{"formula": "ZrSn2S6", "sg": "C2/m", "case": "nanosheet, 1L nanosheet", "xc": "PBE+D3(BJ)", "cleavage energy E_cl [J/m²]": 0.33}
{"formula": "MgPd2Al2", "sg": "P-3m1", "xc": "r2SCAN, for the best-conducting or the mean polarisation", "lowest plasmon energy for the electric field along the most conductive direction or averaged over directions [eV]": 15.78}
{"formula": "ScInAlN3", "sg": "P3m1", "xc": "PBEsol", "calculated E_gap [eV]": 1.65}
{"formula": "ordered SnS0.5Se0.5", "case": "nanosheet", "xc": "rev-vdW-DF2", "remark": "doubtful: the k-points may have missed a band edge, or a crossing of bands", "calculated E_gap [eV]": 1.08}
{"formula": "Y2CI", "sg": "P63/mmc", "xc": "PET-OMAD, Reuss's bound at 300 K (on a structure that the potential relaxed and DFT didn't)", "MLIP-predicted bulk modulus (Reuss average) at 300 K [GPa]": 64}
{"formula": "NiMoO4 (nickel molybdate)", "sg": "C2/m", "xc": "r2SCAN+U", "volume per atom [Å^3/atom]": 13.0}
{"formula": "MgS4", "sg": "C2", "xc": "DD-RSH-CAM", "calculated lowest direct band-to-band transition energy minus band gap in DD-RSH-CAM [eV]": 0.47}
{"formula": "zinc-blende boron arsenide", "case": "+1.5% (001) biaxial strain", "xc": "PBEsol", "electron effective mass m* [m_0]": 0.30}
{"formula": "Na2Te3", "sg": "Immm", "xc": "r2SCAN+rVV10", "enthalpy of formation [eV atom⁻¹]": -0.65}
{"formula": "Cd2SbI", "sg": "P-6m2", "case": "under 0.5 GPa pressure", "xc": "WC", "calculated E_gap [eV]": 0.00}
{"formula": "B2AsSb", "sg": "R3m", "case": "+3% uniaxial strain along [0001], other dimensions held", "xc": "r2SCAN", "orientationally averaged effective hole mass (harmonic average) [m_0]": 0.216, "energy relative to the unstrained structure [meV per atom]": 12.38, "σ (uniaxial, tension positive) [GPa]": 8.106}
{"formula": "NiZrF6", "sg": "Fm-3m", "xc": "r2SCAN+U", "density [g cm⁻³]": 3.41, "formation energy ΔE_cp relative to the most competing phases [meV per atom]": 23}
{"formula": "Rb2TlSn3F9", "sg": "P3c1", "xc": "r2SCAN", "enthalpy of formation [eV atom⁻¹]": -2.52}
{"formula": "TiP-type zirconium monoarsenide", "case": "-1% (0001) biaxial strain", "xc": "r2SCAN", "volume per atom [Å^3/atom]": 20.3, "measured": "unstrained ZrAs (P63/mmc): volume 20.16 Å³/atom (diffraction)"}
{"formula": "ThBiSb", "sg": "I4/mmm", "xc": "linear response in r2SCAN", "electron-phonon mass enhancement parameter λ at the r2SCAN level": 0.25}
{"formula": "ordered TlSn0.5Ge0.5I3", "sg": "R3", "xc": "HSE06 with spin-orbit coupling", "CBM spin splitting (HSE06) [meV]": 20, "Rashba spin-orbit coupling parameter at the bottom of the conduction band in HSE06 [eV Å]": 0.69, "fraction of the CBM spin texture along a single axis (HSE06) [%]": 50, "overall weight of one spin axis in the CB-edge spin texture with the HSE06 hybrid functional [%]": 50, "valley splitting energy at the top of the valence band with the HSE06 hybrid functional [meV]": 0.000, "E_g^dir − E_g (HSE06+SOC) [eV]": 0.00}